Task: estimate the r²SCAN+rVV10 result for LuHCl2 [P63/mmc].
Answer: energy above hull 0.0 meV/atom, cohesive energy 4.42 eV/atom and density 5.59 g/cm³

When Pb2CdTeO6 (monoclinic) is measured, the density is 8.932 g/cm³ (calculated from X-ray cell).
Q: What does r2SCAN give for Pb2CdTeO6 [C2/c]?
A: The energy above hull is 5 meV/atom, the cohesive energy is 3.88 eV/atom, the density is 8.83 g/cm³ and the formation energy with spin-orbit coupling is -1.202 eV/atom.

Task: estimate the r²SCAN+rVV10 result for Tl3La2DySe6 [C2/m] (remark: 4f levels left out).
Answer: energy above hull 5 meV/atom, density 6.91 g/cm³ and formation energy with spin-orbit coupling -1.595 eV/atom

Task: estimate the r²SCAN+U result for RbMgUCl6 [P-31c].
Answer: energy above hull 41 meV/atom and density 3.14 g/cm³

In experiments on Ag8GeTe6 (F-43m), the density is 7.31 g/cm³ (theoretical density from X-ray cell) and the formation enthalpy is -217.5 kJ/mol (EMF with solid Ag+ electrolyte).
Task: estimate the r²SCAN+rVV10 result for Ag8GeTe6 [P1].
Answer: energy above hull 14 meV/atom, cohesive energy 3.02 eV/atom, density 7.37 g/cm³ and formation energy with spin-orbit coupling -0.055 eV/atom

Q: What does r²SCAN+rVV10 give for Rb3LaPu2Te6 [C2/m]?
A: The energy above hull is 0.0 meV/atom, the cohesive energy is 3.98 eV/atom and the density is 5.82 g/cm³.

Task: estimate the r²SCAN+U result for TlCoPuCl6 [Cc].
Answer: energy above hull 49 meV/atom and density 4.32 g/cm³

Q: What does r²SCAN+rVV10 give for AuSe2Br6 [P-1]?
A: The energy above hull is 42 meV/atom, the cohesive energy is 2.14 eV/atom, the density is 5.02 g/cm³ and the formation energy with spin-orbit coupling is -0.120 eV/atom.

Task: estimate the r2SCAN result for Ti2NiPtSn2 [Pm].
Answer: energy above hull 16 meV/atom, cohesive energy 5.11 eV/atom, density 8.78 g/cm³ and formation energy with spin-orbit coupling -0.740 eV/atom

Q: What does r²SCAN+U give for MnW(PO4)2 [P21/m]?
A: The energy above hull is 56 meV/atom and the density is 4.85 g/cm³.

Task: estimate the r2SCAN result for SrPuN2 [R-3m].
Answer: energy above hull 0.0 meV/atom, cohesive energy 4.98 eV/atom, density 9.04 g/cm³ and formation energy with spin-orbit coupling -1.325 eV/atom

Task: estimate the r²SCAN+rVV10 result for ordered Hg0.25Cd0.75Br2 [R-3m].
Answer: energy above hull 6 meV/atom, cohesive energy 2.30 eV/atom, density 5.62 g/cm³ and formation energy with spin-orbit coupling -0.910 eV/atom